Compound, Functional, Isotropic shear modulus [GPa], Isotropic Young's modulus [GPa], Isotropic Poisson's ratio, Elastic constant C11 [GPa], Elastic constant C12 [GPa], Elastic constant C13 [GPa], expt.
dimanganese silicate olivine, optB86b-vdW, 44.0, 118, 0.340, 150, 89.5, 83.3, "shear modulus 54 GPa (olivine, single crystal, 298 K, isotropic average), Poisson's ratio 0.315 (300 K, isotropic aggregate average, from elastic constants)"
sylvanite AuAgTe4, vdW-DF2, 12.8, 32.5, 0.273, 41.7, 17.2, 18.7, -
marcasite-type iron diselenide, OFR2, 102, 243, 0.197, 246, 51.8, 92.7, -
alpha-wolfram, hybrid DFT (HSE06), 181, 460, 0.272, 596, 206, 206, "shear modulus 160.6 GPa (293 K), Young's modulus 390 GPa, Poisson's ratio 0.28 (polycrystal, 295 K), C11 501 GPa (cubic, single crystal, 293 K), C12 198 GPa (cubic, single crystal, 293 K)"